{"formula": "CdZnSSe", "sg": "P3m1", "xc": "HSE06@PBE", "calculated band gap [eV]": 2.11, "measured": "Cd0.5Zn0.5S0.5Se0.5 (wurtzite, P63mc): band gap 2.43 eV (film, 300 K, optical transmission)"}
{"formula": "AgYS2", "sg": "R-3m", "case": "with the lattice vectors of KYS2", "xc": "HSE", "calculated band gap [eV]": 2.49}
{"formula": "wurtzite indium nitride", "case": "under 6 GPa pressure", "xc": "HSE", "calculated band gap [eV]": 0.89, "measured": "InN (P63mc) at ambient pressure: band gap 0.7 eV (photoluminescence)"}
{"formula": "KRhO2", "sg": "R-3m", "xc": "HSE06@PBE", "calculated band gap [eV]": 3.09}
{"formula": "B2NP", "sg": "P3m1", "xc": "rSCAN", "calculated band gap [eV]": 0.74}
{"formula": "vacancy-ordered double perovskite rubidium hexabromoplatinate", "xc": "an optimally tuned hybrid with spin-orbit coupling", "calculated band gap [eV]": 3.18}
{"formula": "CsSnP", "sg": "P63mc", "xc": "HSE", "calculated band gap [eV]": 1.02}
{"formula": "KNaLi12S7", "sg": "P-6", "xc": "evGW0", "calculated band gap [eV]": 6.14}